Computed values

CsN₃ (R3̄m) / PBEsol+D3(BJ) / ΔHf -0.30 eV/atom [lab value: CsN3 (I4/mcm): formation enthalpy = -2.4 kcal/mol (298 K)]
Pd₅Ti₆Ge (Cmmm) / r²SCAN / ΔHf -0.55 eV/atom
CoO₂H₂ (C2/m) / r2SCAN+U+rVV10 / ΔHf -1.15 eV/atom [lab value: CoO2H2 (pink, P-3m1): formation enthalpy = -539.7 kJ/mol (298.15 K)]
GaCsH₄ (F4̄3m) / RPA@r2SCAN / ΔHf -0.24 eV/atom
Ni₃PtNb₂ (Pmm2) / OFR2 (remark: doubtful: it includes the strain energy of another functional's geometry) / ΔHf -0.37 eV/atom
Sc₂Ba₂O₅ (P4/mmm) / HSE06 / ΔHf -3.28 eV/atom
Ag₃Pt₂Sc₃ (P6̄2m) / r²SCAN / ΔHf -0.75 eV/atom
PdTi₃ (I4/mmm) / OFR2 / ΔHf -0.22 eV/atom
AuKCl₄ (P2₁/c) / r2SCAN+rVV10 / ΔHf -1.17 eV/atom [lab value: formation enthalpy = -609 kJ/mol (isoperibol solution calorimetry)]
Al₄AuCuZr₆ (I4/mmm) / r2SCAN+rVV10 / ΔHf -0.45 eV/atom
NaInSe₂O₈ (C2/m) / r²SCAN / ΔHf -1.18 eV/atom
HfAgCsSe₂S (P2₁/m) / r2SCAN+rVV10 / ΔHf -1.30 eV/atom
GeCu₃ (P6₃/mmc) / LDA / ΔHf -0.03 eV/atom
Sn₃La₅ (P6₃/mcm) / r²SCAN / ΔHf -0.83 eV/atom
Al₃YSe₆ (P1) / r2SCAN+rVV10 / ΔHf -1.22 eV/atom
Zn₂V₃ (I4/mmm) / r²SCAN / ΔHf -0.09 eV/atom
AuV₅C₂ (Immm) / BEEF-vdW / ΔHf -0.32 eV/atom
KCuP2O6 (C2/c) / r²SCAN / ΔHf -2.06 eV/atom
CoOs₂Ge (F4̄3m) / r²SCAN (remark: doubtful) / ΔHf 0.42 eV/atom
AlZnCuPt (F4̄3m) / r²SCAN / ΔHf -0.56 eV/atom
SnTlRbSe₃ (C2/m) / r2SCAN+rVV10 / ΔHf -0.73 eV/atom
GaAlSe₃ (Pmm2), periodic 2/2 multilayer / r2SCAN+D4 / ΔHf -0.84 eV/atom
ScBaNaSi₂O₇ (P2₁/m) / SevenNet-0 (machine-learned potential) / ΔHf -2.99 eV/atom
NbTlI₃BrCl₂ (P1) / vdW-DF-cx / ΔHf -0.81 eV/atom
KSc2ZrO2N2 (R-3m) / r2SCAN+rVV10 / ΔHf -2.62 eV/atom
AgHfNbO5 (C2/c) / r2SCAN+D3(BJ) (remark: doubtful: it includes the strain energy of another functional's geometry) / ΔHf -2.62 eV/atom
Zn₄AgSc (P6₃mc) / r2SCAN+SOC / ΔHf -0.22 eV/atom
Al₃Ga₄As₇ (R3m) / TM (remark: doubtful: it includes the strain energy of another functional's geometry) / ΔHf -0.34 eV/atom
Zr5Ru4Ag (P4/mmm) / r²SCAN / ΔHf -0.56 eV/atom
Zn₃LaAs₃ (P3̄m1) / r²SCAN / ΔHf -0.67 eV/atom
UY₂NaS₆ (R3) / r2SCAN+rVV10 / ΔHf -1.96 eV/atom
Sc₃As₂Se (P3̄m1) / r²SCAN / ΔHf -1.73 eV/atom